Calculated properties

| Formula | Symmetry | Case | Theory | Remark | Result | experimental value |
|---|---|---|---|---|---|---|
| amorphous Si₃₉B₃₂N₂₉ (at.%, mass density 2.064 g cm⁻³) | - | - | r2SCAN+rVV10 | a learned potential made the glass | Young's modulus 116.141 GPa; mean bond length 1.881 Å; formation energy -0.303 eV/atom; pressure -3.259 GPa | - |
| silver copper iridium fluoride (AgCuIrF₆) | No. 102 | - | r2SCAN | - | plasma frequency 0.49 eV; rms Fermi velocity 0.59 ×10⁵ m/s; resistivity times mean free path 132 ×10⁻¹⁶ Ω m²; lowest plasma frequency 0.28 eV; highest plasma frequency 0.56 eV; resistivity times mean free path along best axis 100 ×10⁻¹⁶ Ω m² | - |
| iridium bromide (IrBr₃) | No. 12 | - | r2SCAN+rVV10 | - | mean on site force constant (Ir) 316 N/m; mean on site force constant (Br) 121 N/m | - |
| Hf-Mn-Al compound HfMnAl₂ | No. 63 | - | r2SCAN | - | reflectance (450 nm) 53 %; reflectance (550 nm) 53 %; reflectance (633 nm) 56 %; reflectance (650 nm) 56 % | - |
| C49 HfSi₂ | - | biaxial ε∥ = +1%, (010) plane | r2SCAN | - | lowest optical phonon at the zone centre (negative if imaginary) 107.6 cm⁻¹ | - |
| Th-Pd-In compound Th₂Pd₂In | No. 127 | - | r2SCAN | - | electrons per atom (filled shells, Th 6d) 2.7; band centre from the Fermi level (filled shells, Th 6d) -2.47 eV; electrons per atom (filled shells, Th 5f) 0.5; band centre from the Fermi level (filled shells, Th 5f) -1.97 eV; electrons per atom (filled shells, Pd 4d) 9.1; band centre from the Fermi level (filled shells, Pd 4d) -3.83 eV | - |
| ordered Hf₅Ta₀.₅Nb₀.₅Si₁₀As₂ | No. 2 | - | r2SCAN | - | formation energy -0.60 eV/atom | - |
| YZnPO | R-3m | - | r2SCAN | - | lattice constant a 3.875 Å; lattice constant c 30.29 Å; density 5.090 g/cm³; mean distance to the nearest neighbour 2.305 Å | a = 3.883 Å |